Computed values

compound, space group, system, method, remark, result, experiment
PbIr4S8, C2, 193Ir Mössbauer spectroscopy, r²SCAN, -, average isomer shift relative to Ir metal -0.45 mm/s, -
gamma-CuTi-type TiAg, -, -, r²SCAN, -, Ti RMS displacement per axis at 298 K 0.072 Å; Ag RMS displacement per axis at 298 K 0.088 Å, -
Cu2InF6, C2/m, -, HSE, -, largest absolute integrated magnetization in any Cu atomic sphere 0.44 μ_B, -
Ba3In3Al, C2/m, -, r²SCAN, -, unscreened plasma frequency 2.38 eV; √⟨v_F²⟩ 3.98 ×10⁵ m/s; electrical resistivity times electron MFP 36.1 ×10⁻¹⁶ Ω m²; lowest free-carrier plasma energy 1.09 eV; highest plasma frequency ωp in any direction 3.62 eV; ρλ product along the best axis 16.0 ×10⁻¹⁶ Ω m², -
MnTa4S8, P6_3/mmc, -, r²SCAN, -, ρ × λ (worst axis) 93.3 ×10⁻¹⁶ Ω m²; spin polarization P of the electric current -12 %, -
Sc3GaAlN5, I4mm, -, HSE, -, crystallographic density Dx 4.801 g/cc; mean NN distance 2.120 Å; unit cell dimension a 3.098 Å; length of lattice vector c 21.74 Å; ⟨d⟩ from the Ga site to its 6 NNs 2.191 Å, -
LiBeSb, P6_3mc, -, r²SCAN, -, mean atomic volume 16.9 Å^3/atom, volume 16.78 Å³/atom (diffraction)
γ-Li3PS4, -, -, r²SCAN, signs depend on the cell's orientation, frequency-doubling coefficient d33 -5.86 pm/V; frequency-doubling coefficient d32 4.28 pm/V; frequency-doubling coefficient d31 3.64 pm/V, -
RbBiH6, Pmmm, external pressure of 2.5 GPa, LDA, -, electronic density of states near the Fermi level (within about 0.2 eV) 0.192 states/eV per atom, -
YGe3, Cmcm, +1.6% biaxial strain parallel to (010), r2SCAN-L, -, electronic density of states near the Fermi level (within about 0.2 eV) 0.330 states/eV per atom, -
chalcopyrite LiGaTe2, -, -, r2SCANh, -, calculated minimum direct band gap 2.73 eV; bandgap calculated with spin–orbit coupling (SOC) 2.34 eV; crystallographic density Dx 4.60 g/cc; formation energy ΔEcp relative to the most competing phases -33 meV per atom, band gap 2.31 eV (chalcopyrite)
Ag2HgSnTeSe3, Cm, "missing Se atom, under growth conditions most conducive to the defect, on the 2a site at (0.84, 0, 0.72)", r2SCAN+rVV10 with HSE06 band edges, further charges may be stable, energy of formation for net charge 0 with the electron chemical potential at the VBM 1.19 eV, -
YCu2Ge2, I4/mmm, -, r²SCAN, -, highest lattice vibrational frequency 274 cm-1; centroid of the phonon DOS 157 cm-1; Debye characteristic temperature from the first moment of the phonon spectrum 301 K; largest frequency gap in the phonon band structure 30 cm-1; phonon zero-point energy EZP 29.2 meV per atom; isochoric specific heat capacity (298 K) 0.327 J/g·K, -
LiPbVO5, C2/c, -, r2SCAN shifted to the HSE06 gap, -, refractive index n (λ → ∞) 2.04; electronic contribution to the dielectric constant 4.14; real part of the complex refractive index at 589 nm 2.11; birefringence in the long-wavelength limit 0.091; refractive-index anisotropy at 589 nm 0.090; Abbe no. 17, -
Y3Au2Zn, P4/mmm, -, r²SCAN, -, ρ × λ (worst axis) 16.4 ×10⁻¹⁶ Ω m², -
Pd4Cu3Sn2, C2/m, "+2% biaxial strain in the (100) plane, other dimensions held", HISS, -, calculated band-gap energy 0.00 eV, -
InGeS3, P-31m, "(10-13) surface, ending in S over S, Ge (out of GeS), S (out of GeS), In, S and S", r2SCAN+rVV10, -, surface energy per unit area 0.32 J/m^2, -
C18H10S2, P2_1/c, -, r2SCAN+rVV10, -, formation energy relative to the convex hull 143 meV per atom; cohesive energy 5.57 eV atom⁻¹; crystallographic density Dx 1.60 g/cc, -
Ba2TiSnO6, Fm-3m, "F on O's site, in the growth that favours it most", r2SCAN with HSE06 band edges, further charges may be stable, energy of formation for net charge +1 with the electron chemical potential at the VBM -2.22 eV; energy of formation for net charge 0 with the electron chemical potential at the VBM 1.39 eV; energy of formation for net charge -1 with the electron chemical potential at the VBM 5.92 eV, -
Sc5Mg2Pd2In, P4/mbm, -, r²SCAN, -, ΔHf -0.47 eV atom⁻¹, -
ZrPd6Au2, P4_2/mnm, -, r²SCAN, -, interband part of Im ε(ω) at a photon energy of 3 eV 21; interband part of Im ε(ω) at a photon energy of 5 eV 5.9, -
SrScPO, Pmc2_1, -, r²SCAN, -, modulus of the scandium nuclear quadrupole coupling e²Qq/h 24.9 MHz; highest nuclear quadrupole resonance frequency of scandium 4.78 MHz; phosphorus electric field gradient (Vzz) 1.17 ×10²¹ V/m²; asymmetry parameter η of the P EFG tensor 0.33; oxygen electric field gradient (Vzz) 0.82 ×10²¹ V/m²; asymmetry parameter η of the O EFG tensor 0.61, -
YAuSi, Pmmm, -, r²SCAN, -, silicon electric field gradient (Vzz) -1.02 ×10²¹ V/m², -
ZnIn2Te4, I-4, -, r2SCAN+rVV10, -, me* in the ab plane 0.14 mₑ; electron mass parallel to the c-axis 0.20 mₑ, -
WC-type MoN, P-6m2, -, r²SCAN, -, mean αL (100 K) 3.2 ×10⁻⁶ K⁻¹; mean αL (200 K) 6.4 ×10⁻⁶ K⁻¹; mean αL (300 K) 7.8 ×10⁻⁶ K⁻¹; mean αL (400 K) 8.5 ×10⁻⁶ K⁻¹; mean αL (500 K) 8.8 ×10⁻⁶ K⁻¹; mean αL (700 K) 9.2 ×10⁻⁶ K⁻¹, -
Rb2SnSb2Se6, P-3, -, r2SCAN+rVV10, -, "effective hole mass parallel to the ab plane 0.84 mₑ; c-axis hole mass mh,c 9.0 mₑ", -
TiNb3C4, Pm-3m, -, r²SCAN, -, ΔHf -0.74 eV atom⁻¹, -
Hg2Tl7, P-3m1, -, r2SCAN+rVV10, -, mean atomic volume 28.3 Å^3/atom, -
orthorhombic Fe3Al2Si4(010)/orthorhombic Sr3GeO(100) contact, -, -, r2SCAN+rVV10 with HSE06 band edges, this method failed a lab check: a barrier's change between two metals on one substrate, Schottky barrier height for electrons 0.86 eV; Schottky barrier height for holes -0.20 eV, -
"B35 CoSn(10-10)/tetragonal AgGaSe2(110) contact, lattice match 2", -, -, r2SCAN+rVV10 with HSE06 band edges, this method failed a lab check: a barrier's change between two metals on one substrate, Schottky barrier height for electrons 0.367 eV; Schottky barrier height for holes 1.02 eV, -
InMnI3, C2/m, -, TM, -, calculated band-gap energy 1.45 eV, -
Fd-3m ScNi2(100) on P63mc CdBr2(0001) [4H polytype], -, -, r2SCAN+rVV10 with HSE06 band edges, this method failed a lab check: a barrier's change between two metals on one substrate, Schottky barrier height for electrons 0.103 eV; Schottky barrier height for holes 3.78 eV, -